{"compound": "Sn3In3Y2", "space_group": "Pmmm, orthorhombic", "method": "r²SCAN", "K0 [GPa]": 62}
{"compound": "Ge5P12S5", "space_group": "Pm, monoclinic", "method": "r²SCAN+rVV10", "calculated energy gap [eV]": 0.55}
{"compound": "Pt8PdY3", "space_group": "R3m, rhombohedral", "method": "r²SCAN", "N(EF) [per eV per atom]": 0.76}
{"compound": "VRbCsS3", "space_group": "C2/m, monoclinic", "method": "r²SCAN+rVV10", "average net Bader charge per Cs atom [e]": 0.82, "average net Bader charge per Rb atom [e]": 0.83, "average net Bader charge per V atom [e]": 1.51, "average net Bader charge per S atom [e]": -1.05}
{"compound": "ZrNb3O6", "space_group": "R-3", "method": "r²SCAN", "EFG tensor eigenvalue Vzz for Zr [×10²¹ V/m²]": 5.07, "Zr-site field-gradient asymmetry parameter": 0.00, "magnitude of CQ(Zr) [MHz]": 21.6, "highest nuclear quadrupole resonance frequency of zirconium [MHz]": 6.47, "EFG tensor eigenvalue Vzz for Nb [×10²¹ V/m²]": 5.02, "Nb-site field-gradient asymmetry parameter": 0.46}
{"compound": "InN3O9", "space_group": "Cc, monoclinic", "system": "F atom occupying an O lattice site, position 4a, x/a = 0.04, y/b = 0.33, z/c = 0.81", "method": "r²SCAN with HSE06 band edges", "N_unpaired (q = +1)": 0.00, "N_unpaired (q = 0)": 1, "N_unpaired (q = -1)": 0.00}
{"compound": "SnIn2MgAs4", "space_group": "I-42m, tetragonal", "system": "p-type carriers", "method": "r²SCAN with spin–orbit coupling", "remark": "The undoped crystal's own electrons and holes change the coefficient by 10 μV/K or more up to 10¹⁸ per cm³ at 600 K and up to 10¹⁹ at 900 K, and the second set's often at heavier doping and lower temperature too. Those values hang on the gap, and on giving electrons and holes the same relaxation time. r2SCAN usually makes a gap too narrow. HSE06 gives these bands a gap of 0.85 eV", "largest ratio of power factor to scattering time at 300 K [×10¹⁰ W/(m K² s)]": 8.8, "largest ratio of power factor to scattering time at 600 K [×10¹⁰ W/(m K² s)]": 31, "largest ratio of power factor to scattering time at 900 K [×10¹⁰ W/(m K² s)]": 58}
{"compound": "C4H10CdN6OS2", "space_group": "P2/c, monoclinic", "method": "r²SCAN+rVV10", "formation energy per atom [eV per atom]": -0.24}
{"compound": "CuAg2SrF6", "space_group": "P21/c, monoclinic", "method": "r²SCAN+U", "EFG tensor eigenvalue Vzz for Ag [×10²¹ V/m²]": 5.43, "Ag-site field-gradient asymmetry parameter": 0.63, "EFG tensor eigenvalue Vzz for Sr [×10²¹ V/m²]": 4.66, "Sr-site field-gradient asymmetry parameter": 0.50, "magnitude of CQ(Sr) [MHz]": 34.3, "highest nuclear quadrupole resonance frequency of strontium [MHz]": 5.61}
{"compound": "IrAsP", "space_group": "P21/c", "method": "r²SCAN with spin–orbit coupling", "remark": "The undoped crystal's own electrons and holes change the coefficient by 10 μV/K or more up to 10¹⁸ per cm³ at 900 K, and the second set's often at heavier doping and lower temperature too. Those values hang on the gap, and on giving electrons and holes the same relaxation time. r2SCAN usually makes a gap too narrow. HSE06 gives these bands a gap of 1.30 eV", "thermopower of the undoped material at 600 K assuming DOS-proportional scattering [μV K⁻¹]": 552, "thermopower of the undoped material at 900 K assuming DOS-proportional scattering [μV K⁻¹]": 356}
{"compound": "MnP", "space_group": "Cmcm, orthorhombic", "method": "SevenNet-l3i5 (machine-learned potential)", "remark": "doubtful: it relaxed to a cell whose proportions differ from the given one's by over 8%", "frequency of the lowest Γ-point optical mode (negative values denote imaginary frequencies) [cm⁻¹]": 157.4}
{"compound": "orthorhombic SrSnO3(001) on top of tetragonal SnO2(100)", "method": "r²SCAN+rVV10", "work of separation [J m-2]": 2.32, "minimum interfacial distance [angstrom]": 2.00, "interfacial dipole shift [eV]": -1.69}
{"compound": "Sr2Pd3AuAs4", "space_group": "P-4m2", "method": "r²SCAN", "per-atom electron population of the occupied As(4p) states": 3.9, "centroid of the occupied As 4p PDOS (EF = 0) [eV]": -3.51}
{"compound": "ZnAgPdSc", "space_group": "F-43m, cubic", "method": "r²SCAN", "N(EF) [per eV per atom]": 0.50}
{"compound": "monoclinic HfO2(10-1) on top of cubic Fe(110)", "method": "r²SCAN+rVV10", "remark": "this method missed its lab check", "out-of-plane static dielectric constant of the film": 16.2}
{"compound": "Al4La", "space_group": "I4/mmm, tetragonal", "system": "neutral La vacancy, La-rich growth conditions", "method": "r²SCAN", "ΔEf without atomic relaxation [eV]": 3.30}
{"compound": "ScAgF4", "space_group": "Cmmm, orthorhombic", "method": "HSE", "calculated min. direct gap [eV]": 4.80, "calculated band gap including spin-orbit coupling [eV]": 4.51}
{"compound": "CuNi2PdSc4", "space_group": "R-3m, rhombohedral", "method": "MACE-MPA-0 (machine-learned potential)", "K0 [GPa]": 98}
{"compound": "SnMg2GeS6", "space_group": "R3, rhombohedral", "method": "GGA-PBEsol", "reciprocal of the direction-averaged inverse hole effective mass [mₑ]": 0.737}
{"compound": "AlTi4N3 MAX phase", "system": "ε_biax = +3% in the (10-10) plane", "method": "r²SCAN", "V/N [Å3/atom]": 11.8, "expt.": "unstrained AlTi4N3 (P63/mmc): volume = 11.33 Å³/atom (diffraction)"}
{"compound": "Al2Cu2Ni2ZrHf", "space_group": "P-4m2, tetragonal", "method": "r²SCAN", "EFG tensor eigenvalue Vzz for Cu [×10²¹ V/m²]": 0.31, "Cu-site field-gradient asymmetry parameter": 0.89, "magnitude of CQ(Cu) [MHz]": 1.67, "highest nuclear quadrupole resonance frequency of copper [MHz]": 0.940}
{"compound": "MnAg3I2F6", "space_group": "C2/m, monoclinic", "method": "r²SCAN+U", "magnitude of CQ(I) [MHz]": 507, "highest nuclear quadrupole resonance frequency of iodine [MHz]": 152}
{"compound": "InSe(0001) [P-6m2]/trigonal InSiTe3(0001) heterointerface", "method": "r²SCAN+rVV10 with HSE06 band edges", "valence band lineup (film measured from the substrate) [eV]": -0.15, "conduction band lineup (film measured from the substrate) [eV]": 0.08}
{"compound": "Ca2Au3Ga4Sb", "space_group": "P-4m2", "method": "r²SCAN", "bandwidth of hyperbolic dispersion [eV]": 0.00, "avg. Im ε_inter for λ from 800 to 2500 nm": 43}
{"compound": "PtRhMn2", "space_group": "I4/mmm, tetragonal", "method": "r²SCAN", "absorption cross section per unit volume of a small sphere in water from 400 to 700 nm [μm²/μm³]": 8.5, "absorption cross section per unit volume of a small sphere in water from 700 to 1350 nm [μm²/μm³]": 3.5}
{"compound": "V3Rh on GaAs(110)", "method": "r²SCAN with HSE06 band edges", "remark": "this method failed its lab check", "barrier height ΦBn [eV]": 0.55, "barrier height ΦBp [eV]": 0.68}
{"compound": "Pt3RhSb8", "space_group": "R-3, rhombohedral", "method": "r²SCAN", "imaginary part of the interband dielectric function at 0.5 eV": 25, "imaginary part of the interband dielectric function at 0.75 eV": 10, "imaginary part of the interband dielectric function at 1 eV": 8.7, "imaginary part of the interband dielectric function at 1.25 eV": 15, "imaginary part of the interband dielectric function at 1.5 eV": 17, "imaginary part of the interband dielectric function at 2 eV": 30}
{"compound": "SrNi2Cu", "space_group": "R-3m", "method": "r²SCAN", "net spin moment [Bohr magnetons per atom]": 0.07}
{"compound": "Hg3Cd5S8", "space_group": "P3m1, trigonal", "method": "Stillinger-Weber (force field)", "remark": "without LO-TO splitting", "top zone-centre optical mode [cm⁻¹]": 378}
{"compound": "LaK3Sb2Te6", "space_group": "C2/m, monoclinic", "method": "r²SCAN+rVV10", "mean atoms-in-molecules (AIM) basin volume for K [Å3]": 22.8, "mean atoms-in-molecules (AIM) basin volume for La [Å3]": 23.9, "mean atoms-in-molecules (AIM) basin volume for Sb [Å3]": 25.5, "mean atoms-in-molecules (AIM) basin volume for Te [Å3]": 48.7}
{"compound": "KAgYBr6", "space_group": "C2", "method": "r²SCAN+rVV10", "per-atom electron population of the occupied K(3p) states": 6.0, "K 3p-band center vs. VBM (occupied states) [eV]": -12.24, "per-atom electron population of the occupied Ag(4d) states": 9.6, "Ag 4d-band center vs. VBM (occupied states) [eV]": -3.21, "per-atom electron population of the occupied Y(4d) states": 1.7, "per-atom electron population of the occupied Br(4p) states": 5.5}
{"compound": "Hf4C3O(110) slab", "space_group": "Cmmm, orthorhombic", "system": "top layer a half-occupied layer of CO, then 2 Hf", "method": "r²SCAN", "change in distance of the outermost C atoms from the slab midplane on relaxation [angstrom]": -0.26, "change in distance of the outermost O atoms from the slab midplane on relaxation [angstrom]": -0.34}